K₂N₃Cl (space group P4/mbm) was studied in r2SCAN shifted to the HSE06 gap, where its ordinary-ray index of refraction at a wavelength of 589 nm equals 1.80 and its refractive index nc at 589 nm equals 1.53.
intermetallic SrMg₂InSn (space group I4mm) was studied in DFT-r2SCAN, where its wavelength of the dip in reflectivity equals 450 nm and its reflectance R(λ_dip) equals 45 %.
Within r2SCAN+rVV10 with HSE06 band edges, Si replacing As in InAsS₄ (space group I4̄) is found to have a spectral width of the emission at T = 300 K (e⁻ capture, initial q = 0) of 0.48 eV.
Pt₂GaAlTe₅ (platinum gallium aluminum telluride) (space group P3̄m1) (no spin) was studied in r2SCAN+rVV10, where its D_calc equals 8.18 g cm⁻³, its crystal binding energy relative to isolated atoms equals 3.77 eV atom⁻¹ and its D(EF) equals 0.375 per eV per atom.
BaSrCa2Sb2O (space group I4mm) was studied in r2SCAN+rVV10 and r2SCAN, where its effective longitudinal optical phonon frequency equals 27 meV.
Within r2SCAN+rVV10, intermetallic Ba₂ZnBi₅ (space group I4mm) is found to have a bandwidth of hyperbolic dispersion of 0.00 eV and an average imaginary part of the interband relative permittivity (800–2500 nm) of 46.
A (101̄0)-oriented surface of Zr₅Al₃C (zirconium aluminum carbide) (space group P6₃/mcm) was studied in DFT-r2SCAN, where its work function φ equals 4.59 eV.
Within r2SCAN with HSE06 band edges, Be replacing B in α-lanthanum metaborate (site 4e at 0 0.78 0.25) (remark: further charges may be stable) is found to have an acceptor ionization energy (0/−1) of 1.30 eV and a (0/−1) acceptor level below the conduction band of 6.09 eV.
Within DFT-r2SCAN, CaOsF6 (space group R-3) is found to have an E_above_hull of 0.0 meV atom⁻¹, a crystal binding energy relative to isolated atoms of 4.69 eV atom⁻¹, a D_calc of 4.68 g cm⁻³ and an E_form (SOC) of -2.771 eV atom⁻¹.
A (100)-oriented surface of Cs₄PbO₄ (cesium lead oxide) (space group P2₁/c) (CsO-terminated, with Cs beneath) was studied in r2SCAN+rVV10, where its γ_surf equals 0.36 J/m2.
Within SCAN+rVV10, intermetallic Ca₂Mg₃La (space group P4/mmm) is found to have a N(E) within ~0.2 eV of EF of 0.948 states/eV per atom.
N replacing As in Sr₃As₄ (strontium arsenide) (space group Fdd2) (site 16b at 0.09 0.33 0.48) was studied in DFT-HSE06, where its (+1/0) donor level above the valence band equals 0.18 eV and its donor ionization energy (+1/0) equals 0.96 eV.
Within DFT-r2SCAN, Ti₄BBi₂ (space group I4/m) is found to have a Vzz(B) of 0.32 ×10²¹ V/m², an EFG asymmetry parameter η at the B site of 0.15, a magnitude of the B quadrupole coupling constant of 0.316 MHz, a highest nuclear quadrupole resonance frequency of boron of 0.159 MHz, a Vzz(Bi) of -19.0 ×10²¹ V/m² and an EFG asymmetry parameter η at the Bi site of 0.51.
intermetallic PdCu₂Zn₈ (space group Imm2) was studied in DFT-r2SCAN, where its dNN(Cu–Zn) equals 2.44 Å, its minimum Zn–Zn interatomic distance equals 2.52 Å and its dNN(Pd–Zn) equals 2.63 Å.
B1 hafnium nitride (+0.8% uniaxial strain along [111]) was studied in DFT (LDA), where its volume per atom equals 11.0 A^3/atom. In the lab, unstrained HfN (Fm-3m) shows a volume of 11.53 Å³/atom (diffraction).
Within DFT-r2SCAN, AuRb₃SeS (space group R3c) is found to have a lowest optical-branch frequency at the BZ center (negative for an imaginary mode) of 45.70 cm^-1, a mean clamped-ion dielectric constant of 3.356, a directionally averaged long-wavelength refractive index of 1.832 and a refractive index difference ne − no of 0.297.
intermetallic Zr₅Zn (space group P4/mmm) was studied in DFT-HSE06, where its K0 equals 94 GPa.
OsSbS (space group P21/c) (at 300 K) was studied in DFT-r2SCAN, where its frequency below which phonons contribute 50% of κL in 100 nm grains equals 98 cm^-1 and its frequency below which phonons contribute 90% of κL in 100 nm grains equals 153 cm^-1.
Within DFT-r2SCAN, a (0001)-oriented surface of intermetallic TaNi₄Al₃ (space group R3̄m) (no spin) is found to have a γ_surf of 2.04 J/m2.
SnB2TiS6 (space group R-3) was studied in DFT-HSE06, where its a equals 5.980 Å, its c equals 19.62 Å, its D_calc equals 3.121 g cm⁻³, its mean nearest-neighbour (NN) spacing equals 1.982 Å, its minimum distance from S to its nearest neighbors equals 1.812 Å and its longest S bond length in the first coordination shell equals 1.812 Å.
Within DFT-r2SCAN, intermetallic Ni₄In₇Sn (space group P4̄3m) is found to have a volume per atom of 19.6 A^3/atom.
Within r2SCAN+rVV10, YSnTe (yttrium tin telluride) (space group P4/nmm) is found to have a minimum Sn–Sn interatomic distance of 2.96 Å and a dNN(Y–Te) of 3.11 Å.
Within r2SCAN shifted to the HSE06 gap, NaScCr₂O₈·2H₂O (space group C2/c) is found to have a long-wavelength refractive index of 1.97, an ε_inf of 3.88, an index of refraction at 589 nm of 2.05, a long-wavelength Δn of 0.105, a birefringence Δn at 589 nm of 0.114 and a reciprocal dispersive power of 17.
Within DFT-PBE, L21-AlTiNi₂ is found to have a spin moment of nickel of 0.00 Bohr magnetons.